DFT results

formula & symmetry & system & expt. & functional & remark & result \\
\hline
amorphous S$_{0.5}$Si$_{0.36}$Ge$_{0.14}$ & - & - & - & r²SCAN+rVV10 & a learned potential made the glass & harmonic specific heat at 500 K 0.641 J/(g K); harmonic specific heat at 600 K 0.654 J/(g K) \\
MnB$_{4}$ & P2$_{1}$/c, monoclinic & - & MnB4 (C2/m): volume 7.33 Å³/atom (diffraction) & vdW-DF3-opt2 & - & V/N 7.2 A^3/atom \\
Fe$_{2}$Ir$_{4}$Cu$_{3}$ & C2/m, monoclinic & - & - & PET-OMat-S (machine-learned potential) & - & E$_{form}$ 0.05 eV per atom \\
monoclinic TaTe$_{2}$(40$\bar{1}$) surface & C2/m, monoclinic & top layer Te, then Te, TaTe and Ta & - & r²SCAN+rVV10 & - & E$_{surf}$ 0.40 J/m2 \\
Zr$_{2}$HgAl & I4/mmm, tetragonal & - & - & DFT (PBEsol) & - & N(E) within ~0.2 eV of E$_{F}$ 0.751 states/eV per atom; average Fermi velocity 4.260 10⁵ m/s; relative energy E$_{rel}$ (reference: P4/mmm structure) 25.73 meV atom⁻¹ \\
Ba$_{2}$CrNpO$_{6}$ & Fm$\bar{3}$m, cubic & - & - & r²SCAN+U & - & abs(C$_{Q}$) for Cr 0.462 MHz; position of the highest-frequency peak in the chromium NQR spectrum 0.231 MHz; EFG V$_{zz}$ (O) 3.46 ×10²¹ V/m²; (V$_{xx}$ − V$_{yy}$)/V$_{zz}$ at the O site 0.27; abs(C$_{Q}$) for O 2.14 MHz; position of the highest-frequency peak in the oxygen NQR spectrum 0.634 MHz \\
RaPr2PdO5 & P4/mbm & - & - & r2SCAN meta-GGA & 4f levels left out & E above hull 0.0 meV atom⁻¹; density ρ 8.20 g cm⁻³; DFT+SOC formation energy -2.788 eV per atom \\
Ba$_{2}$PtF$_{6}$ & Cmce, orthorhombic & - & - & HSE06 hybrid DFT & - & theoretical smallest direct gap 4.66 eV; theoretical band gap with SOC 4.44 eV; theoretical minimum direct band gap with spin-orbit coupling 4.44 eV \\
Pb2Sb2O7 & Ima2 & - & - & r2SCAN meta-GGA & - & stiffness matrix element C$_{11}$ 214 GPa; stiffness matrix element C$_{12}$ 78.1 GPa; stiffness matrix element C$_{13}$ 101 GPa; stiffness matrix element C$_{22}$ 200 GPa; stiffness matrix element C$_{23}$ 63.5 GPa; stiffness matrix element C$_{33}$ 256 GPa \\
Zr$_{4}$Ru$_{5}$In & P4/mmm, tetragonal & 99Ru Mössbauer spectrum & - & r2SCAN meta-GGA & - & ⟨δ⟩ relative to Ru metal -0.20 mm/s \\
BaLuCuS$_{3}$ & Cmcm, orthorhombic & - & - & r2SCAN meta-GGA & - & V/N 22.5 A^3/atom \\
NiMnVS$_{4}$ & Imma, orthorhombic & - & - & r2SCAN meta-GGA & - & number of 3d electrons per nickel atom in filled states 8.6; band center ε_3d − E$_{F}$ of occupied Ni states -2.17 eV; number of 3d electrons per manganese atom in filled states 5.3; band center ε_3d − E$_{F}$ of occupied Mn states -3.50 eV; number of 3d electrons per vanadium atom in filled states 3.7; band center ε_3d − E$_{F}$ of occupied V states -2.18 eV \\
elpasolite-type Rb$_{2}$NaAlF$_{6}$ & - & T = 300 K & - & r2SCAN meta-GGA & - & ω at 50% κ$_{ph}$ accumulation 60 cm-1; ω at 90% κ$_{ph}$ accumulation 131 cm-1 \\
MoIr$_{3}$ & P6$_{3}$/mmc, hexagonal & under biaxial strain of -1.2% in the (11$\bar{2}$0) plane & unstrained MoIr3 (P63/mmc): volume 14.29 Å³/atom (diffraction) & r2SCAN meta-GGA & - & V/N 14.2 A^3/atom \\
SrIn$_{2}$P$_{2}$(0001) on a rhombohedral Al$_{2}$O$_{3}$(01$\bar{1}$2) substrate, coincidence cell 2 & - & - & - & r²SCAN+rVV10 & - & interface separation energy 0.820 J/m2; shortest film–substrate distance 2.22 angstrom; interfacial dipole shift 0.904 eV \\
MgAl2O4 & P3m1 & - & MgAl2O4 (spinel, Fd-3m): longitudinal speed of sound 9730 m/s (polycrystal), transverse speed of sound 5540 m/s (polycrystal), Debye temperature 879 K (298 K, from elastic constants, from room-temperature elastic data) & r2SCAN meta-GGA & - & bulk/shear modulus ratio 1.83; longitudinal speed of sound 9.81 km s⁻¹; transverse speed of sound 5.52 km s⁻¹; average acoustic velocity 6.14 km s⁻¹; T$_{Debye}$ 865 K; theoretical minimum κ$_{L}$ 2.6 W/m·K \\